We ran PBEsol on TaP2 [P-1] and found that its mean linear thermal expansion coefficient at 300 K is 5.047 10⁻⁶/K, its mean Grüneisen parameter at 300 K is 1.157, its heat capacity at constant pressure at 300 K is 64.77 J/(mol K) and its entropy at 298.15 K is 67.89 J/(mol K).
We ran PBEsol on calcite-type gallium orthoborate (GaBO3) and found that its mean linear thermal expansion coefficient at 300 K is 6.189 10⁻⁶/K, its mean Grüneisen parameter at 300 K is 1.221, its heat capacity at constant pressure at 300 K is 77.80 J/(mol K) and its entropy at 298.15 K is 63.80 J/(mol K).
In the lab, MnSi (P213) shows a heat capacity of 45.93 J/(mol K) (298.15 K) and a standard entropy of 46.5 J/(mol K) (298 K). We ran PBEsol on manganese silicide (MnSi) [Pm$\bar{3}$m, No. 221] and found that its mean linear thermal expansion coefficient at 300 K is 10.54 10⁻⁶/K, its mean Grüneisen parameter at 300 K is 2.249, its heat capacity at constant pressure at 300 K is 45.44 J/(mol K) and its entropy at 298.15 K is 45.46 J/(mol K).
We ran PBEsol on CsCl-type RhY and found that its mean linear thermal expansion coefficient at 300 K is 9.471 10⁻⁶/K, its mean Grüneisen parameter at 300 K is 1.647, its heat capacity at constant pressure at 300 K is 49.54 J/(mol K) and its entropy at 298.15 K is 77.94 J/(mol K).
When α-AgGaO2 [R-3m] is calculated with r2SCAN, the mean linear thermal expansion coefficient at 300 K is 7.528 10⁻⁶/K, the mean Grüneisen parameter at 300 K is 1.296, the heat capacity at constant pressure at 300 K is 79.72 J/(mol K) and the entropy at 298.15 K is 87.40 J/(mol K).
We ran PBEsol on Sc$_{6}$BCSn$_{2}$ [Fm$\bar{3}$m, No. 225] and found that its mean linear thermal expansion coefficient at 300 K is 8.426 10⁻⁶/K, its mean Grüneisen parameter at 300 K is 1.297, its heat capacity at constant pressure at 300 K is 220.0 J/(mol K) and its entropy at 298.15 K is 264.8 J/(mol K).
Experiment gives AlH3 (R-3c) a heat capacity of 9.61 cal/(mol K) (hexagonal, 298.15 K, calorimetry) and a standard entropy of 30 J/(mol K) (single crystal, 298 K). When α-aluminum trihydride (AlH3) is calculated with PET-OMAD-S (machine-learned potential), the mean linear thermal expansion coefficient at 300 K is 6.968 10⁻⁶/K, the thermal expansion coefficient across the c axis at 300 K is -14.36 10⁻⁶/K, the thermal expansion coefficient along the c axis at 300 K is 49.62 10⁻⁶/K, the mean Grüneisen parameter at 300 K is 0.316, the heat capacity at constant pressure at 300 K is 41.16 J/(mol K) and the entropy at 298.15 K is 32.896 J/(mol K).
We ran PBEsol on VMo$_{3}$ [Fm$\bar{3}$m, No. 225] and found that its mean linear thermal expansion coefficient at 300 K is 5.148 10⁻⁶/K, its mean Grüneisen parameter at 300 K is 1.558, its heat capacity at constant pressure at 300 K is 93.28 J/(mol K) and its entropy at 298.15 K is 106.08 J/(mol K).
Measurements on CuGaS2 (I-42d) find a linear thermal expansion coefficient of 7.7 10⁻⁶/K and a heat capacity of 89.2 J/(mol K) (single crystal). We ran r2SCAN on chalcopyrite copper thiogallate (CuGaS2) and found that its mean linear thermal expansion coefficient at 300 K is 8.624 10⁻⁶/K, its mean Grüneisen parameter at 300 K is 1.124, its heat capacity at constant pressure at 300 K is 90.36 J/(mol K) and its entropy at 298.15 K is 117.56 J/(mol K).
We ran PBEsol on K$_{4}$CdAs$_{2}$ [R$\bar{3}$m, No. 166] and found that its mean linear thermal expansion coefficient at 300 K is 27.02 10⁻⁶/K, its thermal expansion coefficient across the c axis at 300 K is 35.44 10⁻⁶/K, its thermal expansion coefficient along the c axis at 300 K is 10.19 10⁻⁶/K, its mean Grüneisen parameter at 300 K is 1.193, its heat capacity at constant pressure at 300 K is 175.49 J/(mol K) and its entropy at 298.15 K is 326.27 J/(mol K).
We ran PET-OMAD-S (machine-learned potential) on SnSiO4 [C2221] and found that its mean linear thermal expansion coefficient at 300 K is 14.03 10⁻⁶/K, its mean Grüneisen parameter at 300 K is 0.215, its heat capacity at constant pressure at 300 K is 103.32 J/(mol K) and its entropy at 298.15 K is 122.64 J/(mol K).
Experimentally, BAs (F-43m) has a linear thermal expansion coefficient of 3.6 10⁻⁶/K (zincblende), a Grüneisen parameter of 0.82 (295 K, from measured expansion), a heat capacity of 34.98 J/(mol K) (300 K, handbook value) and a standard entropy of 31.5 J/(mol K) (298 K). We ran PBEsol on cubic boron monoarsenide (BAs) and found that its mean linear thermal expansion coefficient at 300 K is 3.974 10⁻⁶/K, its mean Grüneisen parameter at 300 K is 0.805, its heat capacity at constant pressure at 300 K is 34.38 J/(mol K) and its entropy at 298.15 K is 31.54 J/(mol K).
When Y$_{4}$Sb$_{3}$As [Pm$\bar{3}$m, No. 221] is calculated with PBEsol, the mean linear thermal expansion coefficient at 300 K is 10.79 10⁻⁶/K, the mean Grüneisen parameter at 300 K is 1.536, the heat capacity at constant pressure at 300 K is 195.12 J/(mol K) and the entropy at 298.15 K is 304.40 J/(mol K).
When Mg$_{2}$CrSO$_{8}$ [Amm2, No. 38] is calculated with PET-OMAD-S (machine-learned potential), the mean linear thermal expansion coefficient at 300 K is 14.04 10⁻⁶/K, the mean Grüneisen parameter at 300 K is 1.053, the heat capacity at constant pressure at 300 K is 206.5 J/(mol K) and the entropy at 298.15 K is 197.9 J/(mol K).
When PdSn$_{2}$ [Fm$\bar{3}$m, No. 225] is calculated with PET-OMAD-S (machine-learned potential), the mean linear thermal expansion coefficient at 300 K is 13.83 10⁻⁶/K, the mean Grüneisen parameter at 300 K is 1.999, the heat capacity at constant pressure at 300 K is 74.82 J/(mol K) and the entropy at 298.15 K is 131.43 J/(mol K).
When B2 CoGa [Pm$\bar{3}$m, No. 221] (at a pressure of 9 GPa) is calculated with r2SCAN, the mean linear thermal expansion coefficient at 300 K is 9.117 10⁻⁶/K, the mean Grüneisen parameter at 300 K is 1.917, the heat capacity at constant pressure at 300 K is 46.86 J/(mol K) and the entropy at 298.15 K is 53.24 J/(mol K).